First-principles data

Heusler Ru<sub>2</sub>HfSn (Fm-3m); optB86b-vdW; ΔH<sub>f</sub>: -0.62 eV atom⁻¹
YNi<sub>4</sub>Ga (Cmmm); rSCAN (remark: doubtful: it includes the strain energy of another functional's geometry); ΔH<sub>f</sub>: -0.49 eV atom⁻¹
CaAg<sub>5</sub>F<sub>8</sub> (I-4); DFT (r2SCAN); ΔH<sub>f</sub>: -1.84 eV atom⁻¹
Au2CdSiSeS2Te (Cm); DFT (LDA) (remark: doubtful: it relaxed to a cell whose proportions differ from the given one's by over 8%); ΔH<sub>f</sub>: -0.24 eV atom⁻¹
WFe4Zn (F-43m); DFT (r2SCAN); ΔH<sub>f</sub>: 0.19 eV atom⁻¹
CaHf2N3 (Immm); DFT (r2SCAN); ΔH<sub>f</sub>: -1.81 eV atom⁻¹
Ag2CuSnSe4 (I-4); SevenNet-l3i5 (machine-learned potential); ΔH<sub>f</sub>: -0.23 eV atom⁻¹
GeS<sub>2</sub> (Pmc2<sub>1</sub>); r2SCAN+rVV10; ΔH<sub>f</sub>: -0.36 eV atom⁻¹; vs experiment: GeS2 (P21/c): formation enthalpy = -125 kJ/mol (at 298 K, by fluorine bomb calorimetry)